First-principles data

Within PBEsol+DMFT, the (110) surface of WRu3Si2 [P4/mmm] (8.1 Å film) is found to have an electronic specific heat coefficient of 7.362 mJ/(mol K²).
PdNi12Ag3 [P4/mmm] was studied in PBEsol+DMFT, where its electronic specific heat coefficient equals 312.8 mJ/(mol K²).
rhombohedral chromium diboride (CrB2) [R-3m] was studied in PBEsol+DMFT, where its electronic specific heat coefficient equals 3.528 mJ/(mol K²). When CrB2 (P6/mmm) is measured, the Sommerfeld coefficient is 12.99 mJ/(mol K²) (at a low temperature, from the heat capacity, on a single crystal).
CrRuFe2 [P4/mmm] (+2.4% uniaxial strain along [110]) was studied in PBEsol+DMFT, where its electronic specific heat coefficient equals 21.052 mJ/(mol K²).
tetragonal Co2 Sb2 Y1 [I4/mmm] was studied in PBEsol+DMFT, where its electronic specific heat coefficient equals 41.410 mJ/(mol K²).
Within PBEsol+DMFT, trigonal C5 Si2 Ti1 W2 [P3m1] is found to have an electronic specific heat coefficient of 15.07 mJ/(mol K²).
Within PBEsol+DMFT, monoclinic Ca4 Rh2 Zn3(001) surface [C2/m] (13.1-Å-thick slab) is found to have an electronic specific heat coefficient of 10.629 mJ/(mol K²).
Within PBEsol+DMFT, Ag3Co5 [Pmm2] is found to have an electronic specific heat coefficient of 253.84 mJ/(mol K²).